Computed values

beta-tellurium trioxide / a calculation of effective masses (r2SCAN on HSE06's structure, without spin-orbit coupling) (remark: or more) / CB to CB+1 separation ΔE at the CBM k-point: 5.00 eV / minimum interband spacing to the next-higher band over near-edge electron states: 5.00 eV
Ga3Ti2 (P4/m, tetragonal) / r²SCAN / volume per atom: 15.5 A^3/atom; vs measured: volume 15.84 Å³/atom (diffraction)
ordered Sc0.5In0.5N (R-3m, rhombohedral) / MACE-MPA-0 (machine-learned potential) (remark: without LO-TO splitting) / highest Γ-point phonon frequency: 495 cm-1
hexagonal Li3P (P63/mmc), (10-10) surface, 14.6 Å film / r²SCAN / valence band maximum below the vacuum level: 3.88 eV
ordered Mg0.5Zn0.5S0.5Se0.5 (P3m1, trigonal) / HSE06@PBE / calculated smallest valence-to-conduction band gap at the same k-point: 2.868 eV
AlGa2As3 (I-4m2, tetragonal) / PET-OMat-S (machine-learned potential) (remark: without LO-TO splitting) / highest Γ-point phonon frequency: 363 cm-1
SiC3 (P-4m2, tetragonal), under biaxial strain of +3% in the (001) plane / GW (G0W0@PBE) / calculated electronic band gap: 2.59 eV
BaNa2P2 (I4/mmm, tetragonal) / r2SCAN, without spin-orbit coupling, averaged at 300 K / direction-averaged hole mass: 0.55 mₑ
VNbO2 (R-3m, rhombohedral), nonmagnetic calculation / r²SCAN / crystallographic density Dx: 6.53 g/cm³ / atomisation energy per atom: 6.37 eV atom⁻¹ / density of states at the Fermi level: 0.53 per eV per atom
Li5CdGeBi (R3m, rhombohedral) / HSE06 / net magnetization: 0.00 μB per atom
tetragonal bismuth oxide iodide / HSE06 / calculated electronic band gap: 2.32 eV; vs measured: band gap 1.7 eV (matlockite, indirect, approximate value)
Ti3MoSi8 (C222) / r²SCAN / volume per atom: 13.8 A^3/atom